First-principles data

r2SCAN+rVV10 run on Ac2SI2 [#166] finished: occupied I 5p band center relative to the Fermi level = -4.43 eV
r2SCAN with HSE06 band edges run on Zr/InGaAs2(110) stack (remark: this method failed a lab check: a barrier's change between two contacts on one III–V crystal; this method failed a lab check: a barrier's change between two nitrides or other such compounds on Si or Ge) finished: barrier height ΦBn = -0.10 eV, barrier height ΦBp = 0.61 eV
r2SCAN+rVV10 run on Zr4Se5S3 [#6] finished: volume = 25 Å3/atom
r2SCAN+rVV10 shifted to the HSE06 gap run on C9H8O4S [#2] finished: n(0) = 1.81, electronic contribution to the dielectric constant = 3.28, index of refraction at 589 nm = 1.87, long-wavelength birefringence = 0.377, birefringence at 589 nm = 0.442, Abbe number (νd) = 16
r2SCAN+rVV10 shifted to the HSE06 gap run on Pb2SICl [#156] finished: ordinary index no at 589 nm (E ⊥ c) = 2.74, index of refraction along c at a wavelength of 589 nm = 2.77
r2SCAN+rVV10 run on Sr2CaAgN [P4/mmm] finished: magnitude of e²qQ/h at the N site = 0.098 MHz, max. NQR freq. (N) = 0.074 MHz
r2SCAN+rVV10 run on PbI2/Mo0.5W0.5Te2 heterobilayer finished: interlayer binding energy per unit area = 11.62 meV/Å^2, vdW gap width = 3.86 Å, interface dipole = -0.027 eV
r2SCAN+rVV10 run on Pnma HfSi(210)/P4/mmm TiAlN2(001) [rock salt (100)] interface finished: ideal work of separation = 2.27 J m-2, minimum atom–atom distance between film and substrate = 2.38 Å, contact potential = 2.53 eV
DFT-r2SCAN run on perovskite CaSnO3 finished: bulk modulus K = 166 GPa; vs experimental value: bulk modulus 163 GPa (high-pressure diffraction)
DFT-r2SCAN run on Cu2HfTe3 [#12] finished: CBM effective mass = 0.65 m0
DFT-r2SCAN run on Y6C2NSe3 [C2/m] finished: Drude plasma energy ħΩ_p = 3.15 eV, Fermi velocity vF (rms) = 6.34 ×10⁵ m/s, ρ0λ product = 31.9 ×10⁻¹⁶ Ω m², lowest plasma frequency ωp = 2.75 eV, largest principal plasma frequency = 3.37 eV, figure of merit ρλ along the optimal transport axis = 28.5 ×10⁻¹⁶ Ω m²
r2SCAN+rVV10 run on Sr4AuGa [#123] finished: η of the EFG at Ga = 0.00, magnitude of e²qQ/h at the Ga site = 18.4 MHz, max. NQR freq. (Ga) = 9.21 MHz
r2SCAN with HSE06 band edges run on CaAs2O6 [P-31m], interstitial Ca (remark: further charges may be stable) finished: free-to-bound emission linewidth at 300 K (hole capture in charge state 0) = 0.70 eV
DFT-PBEsol run on Zn2PtAg [#123] finished: volume = 15 Å3/atom
HSE06 + SOC run on Re2SbO6 [#15] finished: Seebeck coefficient S of the undoped material at 300 K = -4 μV K⁻¹, Seebeck coefficient S of the undoped material at 600 K = -7 μV K⁻¹, Seebeck coefficient S of the undoped material at 900 K = -5 μV K⁻¹
r2SCAN+DMFT at 600 K with a fixed double counting run on Mn2Co4InSn [#166], double counting: fixed, bands: r2scan, kelvin: 600 finished: change in resistivity ρ on lowering the assumed scattering rate from Γ to Γ/10 = 18 %, S²σ (paramagnetic, DMFT, T = 600 K) = 0.4 μW/(cm K²), paramagnetic DMFT electronic thermal conductivity at 600 K = 9.1 W m⁻¹ K⁻¹
r2SCAN+rVV10 with HSE06 band edges run on monolayer MoTe2 on HfN(100) (remark: this method failed a lab check: a barrier's change between two contacts, against spectra) finished: barrier height ΦBn = 0.515 eV, barrier height ΦBp = 0.861 eV
DFT-r2SCAN run on Ba8In2Sn [#12] finished: m(In) = -0.07 μB, m(Sn) = -0.10 μB
DFT-HSE06 run on SrCd5Se6 [#12] finished: average nearest-neighbor distance at the 6-coordinate Cd site = 2.870 Å
DFT-r2SCAN run on Li2Sn(OH)6 (10-2) [#14] finished: specific surface energy = 0.5 J m-2
DFT-HSE06 run on Ca2UHfN4 [#10] finished: calculated bandgap = 0.0 eV
DFT-r2SCAN run on Au2Bi [Fd-3m] finished: Fermi-level density of states g(EF) in the presence of SOC = 0.25 per eV per atom
r2SCAN+rVV10 run on TiTaTe4 [#10] finished: interband contribution to ε2 at 3 eV = 7.3, interband contribution to ε2 at 5 eV = 8.7
DFT-r2SCAN run on RbBaSrO6Br [R3m], on the lattice of RbBaSrO6I finished: mean distance to the closest neighbouring atom = 2.079 Å
PET-OMat-S (machine-learned potential) run on Nb2Rh2BiSb [#115] finished: volume = 21 Å3/atom
HSE06 + SOC run on HgGa2Se2 [#166] finished: relaxation-time-normalized electrical conductivity of the undoped crystal parallel to the a axis at 900 K = 0.00019 ×10¹⁸ per Ω m s, σcc/τ at zero doping and T = 900 K = 0.00041 ×10¹⁸ per Ω m s
M06-SX run on HfTiGe [P4/nmm], +3% biaxial strain in the (110) plane finished: calculated bandgap = 0.0 eV
r2SCAN with HSE06 band edges run on Be2TeSe [#122], vacancy on the Se sublattice (VSe) finished: zero-phonon line for electron capture in charge state +1 = 1.52 eV, E_rel (e⁻ capture at q = +1) = 0.62 eV, average vibrational quantum for electron capture by a centre of charge +1 = 28 meV, Huang–Rhys factor (lower bound) for electron capture in the +1 charge state = 22.3, classical energy barrier to non-radiative electron capture by the defect in charge state +1 = 0.33 eV, emission peak energy for radiative electron capture in charge state +1 = 0.90 eV
DFT-r2SCAN run on MgTi2Al2 [#127] finished: mean atoms-in-molecules (AIM) charge on Ti = 0.76 e, mean atoms-in-molecules (AIM) charge on Al = -1.43 e
DFT-r2SCAN run on CoAsP [#14] finished: Bader volume averaged over Co sites = 10.3 Å3, Bader volume averaged over As sites = 16.8 Å3, Bader volume averaged over P sites = 15.2 Å3
DFT-r2SCAN run on Mn2SnSe4 [#65], at the lattice parameters of Mn2SnS4 finished: mean distance to the closest neighbouring atom = 2.610 Å, Se-site bond distance averaged over the first neighbor shell = 2.622 Å
DFT-HSE06 run on MgPd3Au2 [#65] finished: calculated bandgap = 0.0 eV